DFT results

crystal & symmetry & expt. & functional & result \\
\hline
Hf$_3$Ru$_3$BP$_2$ & #189 & - & PBEsol+DMFT & electronic specific-heat coefficient γ 8.451 mJ/(mol K²) \\
La$_2$RhPd & #12 & - & r²SCAN & energy above the convex hull 0.0 meV per atom; atomisation energy per atom 5.19 eV/atom; N(E$_F$) 0.61 per eV per atom; unrenormalized Sommerfeld coefficient γ$_0$ 5.76 mJ/(mol K²); D$_{calc}$ 8.18 g/cm^3 \\
SrAg$_4$Ga$_2$ & #65 & - & r²SCAN & energy above the convex hull 20 meV per atom; atomisation energy per atom 2.95 eV/atom; N(E$_F$) 0.37 per eV per atom; unrenormalized Sommerfeld coefficient γ$_0$ 6.16 mJ/(mol K²); D$_{calc}$ 7.60 g/cm^3 \\
YPtIn & #189 & Sommerfeld coefficient = 6.69 mJ/(mol K²) (roughly, on a single crystal) & r²SCAN & energy above the convex hull 0.0 meV per atom; atomisation energy per atom 5.19 eV/atom; N(E$_F$) 0.81 per eV per atom; unrenormalized Sommerfeld coefficient γ$_0$ 5.76 mJ/(mol K²); D$_{calc}$ 10.18 g/cm^3; E$_{form}$ (SOC) -1.115 eV/atom \\
CoPt$_2$Al$_4$ & #166 & - & PBEsol+DMFT & electronic specific-heat coefficient γ 2.828 mJ/(mol K²) \\
NbSbSe$_4$ & #12 & - & r²SCAN+rVV10 & energy above the convex hull 48 meV per atom; atomisation energy per atom 3.99 eV/atom; N(E$_F$) 0.20 per eV per atom; unrenormalized Sommerfeld coefficient γ$_0$ 2.88 mJ/(mol K²); D$_{calc}$ 5.79 g/cm^3; E$_{form}$ (SOC) -0.587 eV/atom \\
HfPtSi & #62 & - & r²SCAN & wavenumber of the lowest-lying optical phonon at the Brillouin zone centre (negative if imaginary) 74.47 cm⁻¹; mean linear thermal expansivity at room temperature 7.801 ×10⁻⁶ K⁻¹; mode-averaged Grüneisen parameter at room temperature 2.065; C$_p$(300 K) 69.06 J/(mol K); entropy S at T = 298.15 K 94.65 J/(mol K) \\
BaMg$_3$(P$_2$O$_7$)$_2$ & #14 & - & r²SCAN & entropy of lattice vibrations at 50 K 18 J/(mol K); entropy of lattice vibrations at 100 K 75 J/(mol K); entropy of lattice vibrations at 200 K 213 J/(mol K); entropy of lattice vibrations at 298 K 339 J/(mol K); entropy of lattice vibrations at 600 K 631 J/(mol K); entropy of lattice vibrations at 1000 K 884 J/(mol K) \\